Computed values

[r²SCAN] Ga3PtSr2 (space group #187): Sr 4d contribution to N(EF) in states per eV per Sr atom = 0.57, Pt 5d contribution to N(EF) in states per eV per Pt atom = 0.31, Ga 4s contribution to N(EF) in states per eV per Ga atom = 0.024, Ga 4p contribution to N(EF) in states per eV per Ga atom = 0.58
[BEEF-vdW] B4Mn3 (space group #71): V/N = 8.0 Å³/atom; vs observed: volume = 8.24 Å³/atom (diffraction)
[r²SCAN] Ag5Cu (space group P-3m1): lattice parameter a = 2.872 angstrom, unit-cell parameter c = 13.77 angstrom
[r²SCAN] Ag2Ga4Mg (space group #44): N(EF) = 0.36 per eV per atom
[HSE] CsKN2O6 (space group #15): computed band gap = 5.21 eV
[PET-OMAD-S (machine-learned potential)] MgLuCu3Ag (space group R3m): lowest optical phonon frequency at Γ (imaginary shown as negative) = 78.61 cm⁻¹
[GGA-PBEsol] CuHf4Rh (space group #123): lowest optical phonon frequency at Γ (imaginary shown as negative) = 57.00 cm⁻¹, e-ph resistivity at 300 K (I ∥ ab) = 20.03 μΩ cm, c-axis electron-phonon resistivity at 300 K = 42.19 μΩ cm, λ = 0.294, mean free path le of conduction electrons at 300 K = 7.230 nm
[r²SCAN] AlO6SbZr (space group #102): dNN(Al–O) = 1.93 angstrom, dNN(Sb–O) = 1.99 angstrom, dNN(Zr–O) = 2.08 angstrom